DFT results

Cu$_{2}$AsF$_{6}$ [C2/c, #15] | HSE06 | computed band gap E$_{g}$: 0.00 eV
KCu$_{3}$S$_{2}$ [C2/m, #12], on the r2SCAN structure | LC-ωPBE | computed band gap E$_{g}$: 6.34 eV; vs lab value: band gap = 1.46 eV (powder, UV-vis absorption)
Ba2SrPbTe4 [Pmma] | HSE06 | computed band gap E$_{g}$: 2.21 eV
NiSn$_{4}$ [P3$_{1}$21, #152] | HSE06 | computed band gap E$_{g}$: 0.00 eV